Calculated properties

With r2SCAN, we obtain for NiBe3O (space group #115) (remark: the magnetic order is undecided) a maximum atomic magnetic moment μ_max of 0.37 μB, a magnetization of 0.07 T, a magnitude of the spin polarization at the Fermi level of 14 % and an energy by which FM order is favored over the best competing order of -1 meV per magnetic atom.
In experiments on Cr2CoGa (phase not stated), the saturation magnetisation is 0.0528 T (possibly incomplete atomic order). Calculations on Cr2CoGa (space group #123) with r2SCAN yield a maximum atomic magnetic moment μ_max of 2.56 μB, a magnetization of 0.00 T and a magnitude of the spin polarization at the Fermi level of 0.00 %.
With r2SCAN, we obtain for La8CoNi2 (space group Pbcm) a maximum atomic magnetic moment μ_max of 0.16 μB, a magnetization of 0.03 T and a magnitude of the spin polarization at the Fermi level of 3 %.
With r2SCAN+U, we obtain for Mn2MoO6 (space group P-31m) a maximum atomic magnetic moment μ_max of 4.00 μB, a magnetization of 0.00 T and an energy by which FM order is favored over the best competing order of -27 meV per magnetic atom.
Calculations on HgSc5Cr5F30 (space group #38) with r2SCAN+U yield a maximum atomic magnetic moment μ_max of 2.40 μB, a magnetization of 0.00 T and an energy by which FM order is favored over the best competing order of -18 meV per magnetic atom.
Calculations on Ca7FePt24O48 (space group #65) with r2SCAN (remark: the magnetic order is undecided) yield a maximum atomic magnetic moment μ_max of 3.48 μB, a magnetization of 0.05 T and an energy by which FM order is favored over the best competing order of 0.0 meV per magnetic atom.
With r2SCAN+U, we obtain for Ru2VO6 (space group #12) a maximum atomic magnetic moment μ_max of 0.88 μB, a magnetization of 0.13 T and a magnitude of the spin polarization at the Fermi level of 95 %.
With r2SCAN+rVV10, we obtain for Bi7NiSb24S48 (space group #8) (remark: the magnetic order is undecided) a maximum atomic magnetic moment μ_max of 1.40 μB, a magnetization of 0.00 T, a magnitude of the spin polarization at the Fermi level of 0.00 % and an energy by which FM order is favored over the best competing order of -1 meV per magnetic atom.
Calculations on LaScGe (space group #139) with r2SCAN yield a maximum atomic magnetic moment μ_max of 0.26 μB, a magnetization of 0.15 T, a magnitude of the spin polarization at the Fermi level of 61 % and an energy by which FM order is favored over the best competing order of 8 meV per magnetic atom.
In the lab, FeGaO3 (Pc2_1n, Pna21) shows an ordered moment of 4.5 μB (for Fe, Fe2 site). In the lab, FeGaO3 (orthorhombic Pc2_1n, Pna21) shows a saturation moment per atom of 0.09 μB (ceramic, 5 K, vibrating sample magnetometry). With r2SCAN+U, we obtain for FeGaO3 (space group #148) a maximum atomic magnetic moment μ_max of 3.96 μB, a magnetization of 0.00 T and an energy by which FM order is favored over the best competing order of -14.5 meV per magnetic atom.
Calculations on YFe (space group #63) with r2SCAN yield a maximum atomic magnetic moment μ_max of 2.69 μB, a magnetization of 0.00 T, a magnitude of the spin polarization at the Fermi level of 0.00 % and an energy by which FM order is favored over the best competing order of -66 meV per magnetic atom.
With r2SCAN+U, we obtain for Gd3Cu4P4O2 (space group #139) (remark: the magnetic order is undecided) a maximum atomic magnetic moment μ_max of 7.00 μB, a magnetization of 0.00 T, a magnitude of the spin polarization at the Fermi level of 0.00 % and an energy by which FM order is favored over the best competing order of -4 meV per magnetic atom.
With r2SCAN+rVV10, we obtain for RuWO5 (space group #9) a maximum atomic magnetic moment μ_max of 0.95 μB, a magnetization of 0.00 T and a magnitude of the spin polarization at the Fermi level of 0.00 %.
With r2SCAN, we obtain for La3CSb (space group #194) a maximum atomic magnetic moment μ_max of 0.09 μB, a magnetization of 0.09 T and a magnitude of the spin polarization at the Fermi level of 2 %.
Calculations on Mn5Cd2Si (space group #139) with r2SCAN (remark: the magnetic order is undecided) yield a maximum atomic magnetic moment μ_max of 3.77 μB, a magnetization of 0.26 T, a magnitude of the spin polarization at the Fermi level of 1 % and an energy by which FM order is favored over the best competing order of -118 meV per magnetic atom.
Calculations on Fe2Ga2Te5 (space group Pmmn) with r2SCAN+rVV10 yield a maximum atomic magnetic moment μ_max of 3.10 μB, a magnetization of 0.00 T, a magnitude of the spin polarization at the Fermi level of 0.00 % and an energy by which FM order is favored over the best competing order of -69 meV per magnetic atom.
With r2SCAN+U+rVV10, we obtain for NiGeO3 (space group #148) a maximum atomic magnetic moment μ_max of 1.69 μB, a magnetization of 0.00 T and an energy by which FM order is favored over the best competing order of -3 meV per magnetic atom.
Calculations on Sr2FeAuS4 (space group #63) with r2SCAN yield a maximum atomic magnetic moment μ_max of 3.65 μB, a magnetization of 0.00 T and an energy by which FM order is favored over the best competing order of -37 meV per magnetic atom.
With r2SCAN, we obtain for AcMgPb (space group #139) (remark: the magnetic order is undecided) a maximum atomic magnetic moment μ_max of 0.05 μB, a magnetization of 0.02 T and a magnitude of the spin polarization at the Fermi level of 30 %.
Calculations on TaCo3Ga2 (space group #164) with PBEsol yield a maximum atomic magnetic moment μ_max of 0.75 μB, a magnetization of 0.31 T, a magnitude of the spin polarization at the Fermi level of 56 % and an energy by which FM order is favored over the best competing order of 11 meV per magnetic atom.
With r2SCAN+U, we obtain for CeTm2O4 (space group #62) (remark: 4f moments left out; the magnetic order is undecided) a maximum atomic magnetic moment μ_max of 1.02 μB and a magnetization of 0.00 T.
Calculations on TaAg8Ge7Si8P24 (space group #8) with r2SCAN yield a maximum atomic magnetic moment μ_max of 0.42 μB, a magnetization of 0.00 T and an energy by which FM order is favored over the best competing order of -5 meV per magnetic atom.
Calculations on CrTaO4 (space group #10) with r2SCAN+U yield a maximum atomic magnetic moment μ_max of 2.47 μB, a magnetization of 0.00 T and an energy by which FM order is favored over the best competing order of -2 meV per magnetic atom.
Calculations on Ba2HfNbTe6 (space group #11) with r2SCAN+rVV10 (remark: the magnetic order is undecided) yield a maximum atomic magnetic moment μ_max of 0.91 μB, a magnetization of 0.04 T, a magnitude of the spin polarization at the Fermi level of 83 % and an energy by which FM order is favored over the best competing order of 0.0 meV per magnetic atom.